Simulation summary

| Formula | Symmetry | Case | Functional | Result | lab value |
|---|---|---|---|---|---|
| NbZn₂Ga | P4₂/mmc, tetragonal | - | PBEsol, harmonic, at constant volume | constant-volume heat capacity at 298 K (PBEsol, harmonic approximation) 94.0 J/(mol K) | - |
| Y₂Pd₂H | P4/mmm, tetragonal | - | a learned potential, quasi-harmonic to first order, at constant pressure, on a structure that the potential relaxed and DFT didn't | C_p at 300 K (MLIP) 108.0 J/(mol K) | - |
| aluminum antimonide (AlSb) | - | - | DFT (LDA) | average linear thermal expansion coefficient at 300 K 3.776 ppm/°C; Grüneisen constant γ at 300 K 0.486; C_p at 300 K 45.52 J/(mol K); S at 298.15 K 66.00 J/(mol K) | linear thermal expansion coefficient = 4.88 10⁻⁶/K (300 K), Grüneisen parameter = 0.6 (high-temperature value, thermal expansion), heat capacity = 46.4 J/(mol K) (298 K), standard entropy = 64.9 J/(mol K) (cubic, 298 K) |
| cubic potassium zinc fluoride (KZnF3) | - | - | DFT-PBEsol | lowest optical-branch frequency at the BZ center (negative for an imaginary mode) 120.1 cm⁻¹; average linear thermal expansion coefficient at 300 K 14.11 ppm/°C; Grüneisen constant γ at 300 K 1.224; C_p at 300 K 114.65 J/(mol K); S at 298.15 K 151.10 J/(mol K) | linear thermal expansion coefficient = 15 10⁻⁶/K (295 K, X-ray diffraction) |
| CsCl-type thorium monotelluride (ThTe) | - | - | PBEsol, harmonic | ratio of upper to lower edge frequency of the lowest phonon band gap (PBEsol, 1 if no gap) 1; phonon zero-point energy (ZPE) with the PBEsol functional 19.4 meV/atom; vibrational entropy at 298 K (PBEsol) 86.2 J/(mol K); constant-volume heat capacity at 298 K (PBEsol, harmonic approximation) 48.8 J/(mol K) | - |
| LuAcCl6 | P-6 | temperature: 300 | PET-OMat, anharmonic (SCPH), at 300 K (on a structure that the potential relaxed and DFT didn't) | volume at 300 K from SCPH with a machine-learned potential 26.96 Å³/atom; MLP-based SCPH phonon entropy S_ph at 300 K 298.4 J/(mol K) | - |
| LuNiSi₃ | Cmmm, orthorhombic | element: Ni | PBEsol, harmonic | ratio of upper to lower edge frequency of the lowest phonon band gap (PBEsol, 1 if no gap) 1.03; phonon zero-point energy (ZPE) with the PBEsol functional 46.5 meV/atom; vibrational entropy at 298 K (PBEsol) 128.5 J/(mol K); average Ni vibrational frequency (PBEsol) 234 cm⁻¹; PBEsol ⟨F⟩ of Ni 225 N/m; 1D u_rms (Ni, 0 K, PBEsol) 0.0385 Å | - |
| LiCrF4 | Cmmm | - | harmonic phonons (r²SCAN+U, with PBEsol+U's Born charges) | ratio of upper to lower edge of the lowest phonon band gap (r2SCAN+U, 1 if no gap) 1; r2SCAN+U ZPE 61.5 meV/atom; phonon entropy at 298 K calculated with r²SCAN+U 116.4 J/(mol K); vibrational heat capacity C_v at 298 K from r2SCAN+U harmonic phonons 118.8 J/(mol K) | - |
| LuMgCo₂B₈ | Amm2, orthorhombic | - | PBEsol, quasi-harmonic to first order, at constant pressure, with the electrons' part, if any | isobaric heat capacity C_p at 300 K (PBEsol) 199 J/(mol K) | - |
| TlCaF3 | P4/nmm | - | a learned potential, harmonic, at constant volume, on a structure that the potential relaxed and DFT didn't | harmonic heat capacity at 298 K by a learned potential 112.5 J/(mol K) | - |
| yttrium sulfide (Y2S3) | C2/m, monoclinic | - | PBEsol, quasi-harmonic to first order, at constant pressure | isobaric heat capacity C_p at 300 K (PBEsol) 116.0 J/(mol K) | - |
| PuCo₃B₂ | P6/mmm, hexagonal | - | PBEsol, harmonic | ratio of upper to lower edge frequency of the lowest phonon band gap (PBEsol, 1 if no gap) 1.15; phonon zero-point energy (ZPE) with the PBEsol functional 54.6 meV/atom; vibrational entropy at 298 K (PBEsol) 147.6 J/(mol K); constant-volume heat capacity at 298 K (PBEsol, harmonic approximation) 123.0 J/(mol K) | - |
| Rb₂PdO₂ | Immm, orthorhombic | - | a learned potential, harmonic, at constant volume, on a structure that the potential relaxed and DFT didn't | harmonic heat capacity at 298 K by a learned potential 109.0 J/(mol K) | - |
| WMo | P4/nmm, tetragonal | - | DFT-PBEsol | lowest optical-branch frequency at the BZ center (negative for an imaginary mode) 137.4 cm⁻¹; average linear thermal expansion coefficient at 300 K 4.702 ppm/°C; linear thermal expansivity normal to the c-axis at 300 K 4.895 ppm/°C; linear thermal expansion coefficient parallel to the c axis at 300 K 4.315 ppm/°C; Grüneisen constant γ at 300 K 1.685; C_p at 300 K 47.90 J/(mol K) | - |
| β-mercury sulfide (HgS) | F4̄3m, cubic | - | DFT-PBEsol | Grüneisen constant γ at 300 K 0.337; C_p at 300 K 47.00 J/(mol K); S at 298.15 K 87.46 J/(mol K) | heat capacity = 48.8 J/(mol K) (sphalerite, 300 K), standard entropy = 83.3 J/(mol K) (β (metacinnabar, zincblende), 298 K) |
| PaAu2Al2 | I4/mmm | element: Au | PBEsol, harmonic | ratio of upper to lower edge frequency of the lowest phonon band gap (PBEsol, 1 if no gap) 1.39; phonon zero-point energy (ZPE) with the PBEsol functional 30.2 meV/atom; vibrational entropy at 298 K (PBEsol) 191.0 J/(mol K); average Au vibrational frequency (PBEsol) 95 cm⁻¹; PBEsol ⟨F⟩ of Au 147 N/m; 1D u_rms (Au, 0 K, PBEsol) 0.0344 Å | - |